## NaY(PO4)F (space group C2/m)
an estimate of Ce³⁺'s light (r2SCAN+U ΔSCF and a learned potential's force constants, scaled to measurement) results
estimated Ce³⁺ 5d→4f emission energy: 3.89 eV

## K2Y3BO4N2 (space group R-3m, rhombohedral)
an estimate of Ce³⁺'s light (PBEsol ΔSCF and a learned potential's force constants, scaled to measurement) results
estimated Ce³⁺ 5d→4f emission energy: 2.23 eV

## CaMgSiO4 olivine
an estimate of Ce³⁺'s light (PBEsol ΔSCF and a learned potential's force constants, scaled to measurement) results
estimated Ce³⁺ 5d→4f emission energy: 3.19 eV

## Rb2GdScO4 (space group P-31m, trigonal), site: Gd1
an estimate of Ce³⁺'s light (PBEsol ΔSCF and a learned potential's force constants, scaled to measurement) results
estimated Ce³⁺ 5d→4f emission energy: 1.90 eV

## RbYO2 (space group R-3m, rhombohedral)
an estimate of Ce³⁺'s light (r2SCAN+U ΔSCF and a learned potential's force constants, scaled to measurement) results
estimated Ce³⁺ 5d→4f emission energy: 1.85 eV

## Li4Sr4Ga3AlN8 (space group P-1, triclinic)
an estimate of Ce³⁺'s light (r2SCAN+U ΔSCF and a learned potential's force constants, scaled to measurement) results
estimated Ce³⁺ 5d→4f emission energy: 1.61 eV

## Cs2NaYH6 (space group Fm-3m, cubic)
an estimate of Ce³⁺'s light (PBEsol ΔSCF and a learned potential's force constants, scaled to measurement) results
estimated Ce³⁺ 5d→4f emission energy: 2.22 eV